Calculations on La₂Rh₅InB₂ (space group P4/mbm) with r²SCAN (remark: metallic, and in good metals electrons carry most of the heat) yield a bulk over shear modulus of 2.89, a longitudinal sound speed of 4.79 km/s, a transverse sound speed of 2.33 km/s, a mean sound speed of 2.62 km/s, a Debye temperature of 310 K and a minimum lattice thermal conductivity of 0.83 W/(m K). With r²SCAN, we obtain for 4H hexagonal metallic silver a thermal expansion at 300 K (a) of 20.0 ppm/K, a thermal expansion at 300 K (b) of 20.0 ppm/K and a thermal expansion at 300 K (c) of 21.0 ppm/K. In the lab, Ag (Fm-3m) shows a linear thermal expansion coefficient of 19.7 10⁻⁶/K and a linear thermal expansion coefficient of 20 10⁻⁶/K (approximate). Calculations on a bismuth antisite on the lanthanum site in LaBiO₃ (space group R3c) with the study of a defect (r2SCAN, against HSE06's band edges) yield a defect's formation energy in mid-gap, under the growth that favours it of 0.46 eV. Calculations on ScAg2Sb (space group P4/mmm) with r²SCAN yield a reflectance (450 nm) of 47 %, a reflectance (550 nm) of 51 %, a reflectance (633 nm) of 53 % and a reflectance (650 nm) of 53 %. With HSE, we obtain for perovskite holmium manganite (remark: 4f levels left out) a theoretical band gap of 1.93 eV. In the lab, HoMnO3 (P63cm) shows an optical gap of 1.35 eV (powder, absorption edge). With r²SCAN, we obtain for copper disulphide (space group Pnnm) a London penetration depth without defects in r2SCAN, with any correction for spin-orbit coupling of 47 nm, a coherence length without defects in r2SCAN, with any correction for spin-orbit coupling of 1259 nm, a product of λ and the phonons' mean square energy in r2SCAN, with any correction for spin-orbit coupling of 211 meV², a logarithmic mean energy of the phonons that couple in r2SCAN, with any correction for spin-orbit coupling of 17.5 meV and a depairing current density without defects of 3.6 MA/cm². With r²SCAN, we obtain for Mn₂Fe₅Al (space group P4/mmm) a largest atomic moment of 3.71 μB, a magnetisation of 1.30 T and a size of the spin polarisation at Fermi level of 61 %. Calculations on TaTe₃ (space group P2₁/m) with r2SCAN+rVV10 yield an electrons per atom (filled shells, Ta 5d) of 4.0, a band centre from the Fermi level (filled shells, Ta 5d) of -2.91 eV, an electrons per atom (filled shells, Te 5s) of 1.8, a band centre from the Fermi level (filled shells, Te 5s) of -11.58 eV, an electrons per atom (filled shells, Te 5p) of 4.2 and a band centre from the Fermi level (filled shells, Te 5p) of -3.36 eV. Calculations on CsCl-type cobalt monosilicide (space group Pm3̄m) ((001) in-plane biaxial strain of -2.25%) with GGA-PBEsol (remark: without LO-TO splitting) yield a highest zone-center phonon frequency of 291 cm-1. Experiment gives unstrained CoSi (B20 cubic, P213) a highest zone-centre phonon of 423.4 cm⁻¹ (single crystal, 40 K, inelastic neutron scattering). Calculations on Cd₃Mg₂Se₄Te (space group R3m) with r²SCAN yield a bulk modulus of 48 GPa. With r2SCAN+rVV10 and r2SCAN, we obtain for Pb2Se5 (space group P1) a mean electronic permittivity of 14.32. With r²SCAN, we obtain for ZnCr₃(SO₄)₆ (space group R3) a volume of 12.4 Å³/atom.